CuGaGeS₄ (space group I-4, #82), temperature: 300
functional: DFT-r2SCAN
τ_4ph⁻¹/τ_tot⁻¹ for heat-carrying modes (r2SCAN-BTE, T = 300 K): 16 %
mean free path above which phonons carry half of the heat at 300 K (Boltzmann transport, r²SCAN): 145.3 nm

LaMo₃B₃ (space group Pm-3n, #223)
functional: DFT-r2SCAN
E_form: 0.15 eV atom⁻¹

SbSF (space group Pnma, #62)
functional: rev-vdW-DF2
E_form: -1.15 eV atom⁻¹

ThTaN3 (space group Pm-3m)
functional: DFT-HSE06
computed electronic band gap: 0.88 eV

CsScSnSe₃ (space group Cmcm, #63)
functional: r2SCAN+rVV10
computed electronic band gap: 1.74 eV

KNiCl₃ (space group R-3c, #167)
functional: r2SCAN+U+rVV10
E_form: -1.50 eV atom⁻¹

KTlO₂ (space group R-3m, #166)
functional: DFT-PBEsol
lowest optical phonon frequency at Γ (imaginary shown as negative): 103.6 1/cm
average lattice thermal conductivity at 300 K: 4.523 W/(m K)
lattice thermal conductivity perpendicular to the c axis at 300 K: 5.348 W/(m K)
lattice thermal conductivity in the c direction at 300 K: 2.873 W/(m K)
average κL at 300 K (isotopically pure): 4.537 W/(m K)

Cd2Zn3S4Se (space group R3m), (11-20) surface, 5.9 Å film
functional: DFT-PBEsol
surface electron affinity χ: 3.93 eV

MnFeVO5 (space group C2/c)
functional: DFT-r2SCAN
theoretical density: 4.08 g/cm3
energy relative to competing phases: 52 meV atom⁻¹
E_coh per atom: 5.49 eV atom⁻¹

SrH₂ (space group Fm-3m, #225)
functional: DFT-r2SCAN
hole effective mass (harmonic mean over directions): 0.382 mₑ

Ca₂PtAl (space group Amm2, #38)
functional: DFT-r2SCAN
volume per atom: 25.7 Å³/atom

IrTeI (space group F-43m, #216)
functional: rev-vdW-DF2
volume per atom: 29.8 Å³/atom

Li₃Co₄O₈ (space group P-3m1, #164)
functional: DFT-r2SCAN
remark: the magnetic order is undecided
maximum magnetic moment on an individual atom: 0.32 μ_B
saturation magnetization: 0.00 T
magnitude of the spin polarization at the Fermi level: 0.0 %
energy by which FM order is favored over the best competing order: -3 meV per magnetic atom

cubic perovskite CsCdF3 (space group Pm-3m), -1% biaxial strain in the (001) plane
functional: DFT-PBEsol
lowest optical phonon frequency at Γ (imaginary shown as negative): 78.23 1/cm

Pd
functional: DFT-r2SCAN
resistivity ρ at 300 K: 9.7 μΩ-cm
lab value: resistivity = 10.8 μΩ cm (fcc, 273 K)

Sn3WO6 (space group R3)
functional: DFT-PBE
net magnetization: 0.00 Bohr magnetons per atom

PbHgSSe (space group P4/mmm, #123)
functional: DFT-r2SCAN
volume per atom: 25.2 Å³/atom

InAs, film, in (110) orientation,, with a thickness of about 13 Å
functional: DFT-PBE
electron affinity χ: 4.36 eV

ordered MgS₀.₆Se₀.₄ (space group R3m, #160)
functional: DFT (LDA)
computed electronic band gap: 2.45 eV

Au2O(SeO3)2 (space group Pba2)
functional: r2SCAN+rVV10
E_form: -0.51 eV atom⁻¹

half-Heusler TiNiSi, -1.2% [001] uniaxial strain
functional: DFT-PBEsol
volume per atom: 13.9 Å³/atom
lab value: unstrained TiNiSi (Pnma): volume = 13.19 Å³/atom (diffraction)

ordered Cd₀.₅Zn₀.₅Se (space group P-4m2, #115)
functional: DFT-PBEsol
volume per atom: 25.0 Å³/atom

PdInSn (space group F-43m, #216)
functional: DFT-r2SCAN
E_form: -0.44 eV atom⁻¹

Cd3HgS4 (space group P-4m2)
functional: PET-OMAD-S (machine-learned potential)
remark: without LO-TO splitting
ω_max(Γ): 282 1/cm

KScTe2 (space group R-3m)
functional: HSE06, on the structure from r2SCAN
ion-clamped dielectric constant from the HSE06 hybrid functional: 6.46

AlB2-type TiB2 (space group P6/mmm), at 2.5 GPa
functional: MS2
volume per atom: 8.4 Å³/atom
lab value: TiB2 (P6/mmm) at ambient pressure: volume = 8.55 Å³/atom (diffraction)

LiNbO3-type FeScO₃ (space group R3c, #161)
functional: DFT-r2SCAN
theoretical density: 4.57 g/cm3
energy relative to competing phases: 37 meV atom⁻¹
E_coh per atom: 6.18 eV atom⁻¹

HgTaS₂ (space group Pbcm, #57)
functional: r2SCAN+rVV10, from the optical spectrum
intraband plasma energy ħω_p: 3.27 eV

Lu₂RhIr (space group Fm-3m, #225)
functional: r2SCAN with the coupling to phonons
electronic heat capacity coefficient γel (r2SCAN functional): 2.98 mJ/(mol K²)

AuScS₂ (space group P6₃/mmc, #194)
functional: r2SCAN+rVV10
volume per atom: 22.4 Å³/atom

MoSSe (space group P6₃mc, #186), -0.8% [1-100] uniaxial strain
functional: GFN1-xTB (tight binding)
remark: doubtful: it relaxed to a cell whose proportions differ from the given one's by over 8%
hole effective mass (harmonic mean over directions): 1.289 mₑ
ΔE vs. the undeformed cell: 0.486 meV atom⁻¹
uniaxial normal stress (compression negative): -1.033 GPa

LiGdS₂ (space group R-3m, #166)
functional: DFT-r2SCAN
volume per atom: 20.9 Å³/atom